Calculated properties

Q: What does r2SCAN give for magnesium monoxide (MgO) (I4/m)?
A: The atomic volume is 14.0 Å^3/atom.
Measurements on MgO (Fm-3m) find a volume of 9.44 Å³/atom (diffraction).

Task: estimate the r2SCAN result for KZr2As3O12 (R-3c).
Answer: electron DOS mass m_de 8.7 m0, effective density of states in the conduction band at 300 K 6.5e+20 cm^-3, CB1–CB2 separation 0.01 eV, effective mass of holes 2.5 m0, m_h* (DOS) 2.6 m0 and N_v at 300 K 1.1e+20 cm^-3